Crystal & Space group & Method & Remark & Formation energy [eV/atom] & observed \\
\hline
La$_2$HgO$_2$Cl$_4$ & P$\bar{4}$m2, no. 115 & r2SCAN meta-GGA & - & -2.55 & - \\
CsCuZrTe$_3$ & Cmcm, no. 63 & r2SCAN meta-GGA & - & -0.98 & - \\
Cd2STe & R3m & DFT (PBEsol) & doubtful: it includes the strain energy of another functional's geometry & -0.45 & - \\
SrLa$_3$ZnNiO$_8$ & Cm, no. 8 & r²SCAN+U & - & -2.92 & - \\
InGaBAs$_3$ & Imm2, no. 44 & DFT-LDA & - & 0.04 & - \\
Sn$_2$SiS$_4$ & Fd$\bar{3}$m, no. 227 & r2SCAN meta-GGA & - & -0.42 & - \\
HfMo2 & Fd-3m & PET-OMat-S (machine-learned potential) & - & -0.16 & formation enthalpy = -19.2 kJ/mol (powder, high-temperature direct synthesis calorimetry) \\
TlGe$_2$IBr$_4$ & I4/mcm, no. 140 & r2SCAN meta-GGA & - & -0.61 & - \\
Zr$_5$Ir$_3$B & P6$_3$/mcm, no. 193 & r2SCAN meta-GGA & - & -0.74 & - \\
Zr2SeS2 & Cc & r2SCAN meta-GGA & - & -1.74 & - \\
LiFeSn & P4/nmm & DFT (PBEsol) & - & -0.02 & - \\
EuAcBe2Si2 & P63/mmc & r2SCAN meta-GGA & - & -0.48 & - \\
CuVCl3 & P63/m & r²SCAN+rVV10 & - & -1.27 & - \\
antiperovskite La3AlN & Pm-3m & MACE-MPA-0 (machine-learned potential) & - & -0.79 & - \\
NiPtZn$_2$ & P4/mmm, no. 123 & r2SCAN meta-GGA & - & -0.42 & - \\
Ni4SnGe2Si & Pm & r2SCAN meta-GGA & - & -0.24 & - \\
Ni$_5$V$_2$O$_9$F$_3$ & P1, no. 1 & r²SCAN+rVV10 & - & -1.95 & - \\
shandite-type Rh$_3$Sn$_2$S$_2$ & - & MACE-MPA-0 (machine-learned potential) & - & -0.51 & - \\
BaSrYSbO$_6$ & F$\bar{4}$3m, no. 216 & r²SCAN+rVV10 & - & -3.00 & - \\
TiCoCu2 & P4mm & MACE-MPA-0 (machine-learned potential) & - & -0.13 & - \\
orthorhombic perovskite samarium scandium oxide & - & r2SCAN meta-GGA & - & -3.83 & - \\
Pb2SnSe2Te & I4/mmm & DFT-LDA & - & -0.41 & - \\
ZnMn$_2$F$_6$ & Immm, no. 71 & r²SCAN+rVV10 & - & -2.75 & - \\
RbBeAs & C2/m, no. 12 & r²SCAN+rVV10 & - & -0.51 & - \\
silver antimony ditelluride (AgSbTe$_2$) & R$\bar{3}$m, no. 166 & r2SCAN meta-GGA & - & -0.10 & AgSbTe2 (Fm-3m): formation enthalpy = -44.5 kJ/mol (298 K, EMF) \\
EuSbS$_2$F & P4/nmm, no. 129 & r²SCAN+rVV10 & - & -1.98 & - \\
copper(II) sulphide (CuS) & Pmmn, no. 59 & DFT (PBE) & - & 0.05 & CuS (P63/mmc): formation enthalpy = -53.1 kJ/mol (298 K) \\
In$_3$Hf$_4$Ta$_3$O$_{20}$ & P$\bar{1}$, no. 2 & r²SCANh & - & -3.10 & - \\
NH$_4$PCl$_4$ & P$\bar{1}$, no. 2 & r²SCAN+D4 & - & -0.73 & - \\
Ti$_3$Os & Pm$\bar{3}$n, no. 223 & DFT (PBE) & - & -0.31 & - \\
Sr$_4$H$_4$I$_3$Cl & Pmm2, no. 25 & r²SCAN+rVV10 & - & -1.49 & - \\
RhBe$_3$ & P6$_3$/mmc, no. 194 & r2SCAN meta-GGA & - & -0.46 & - \\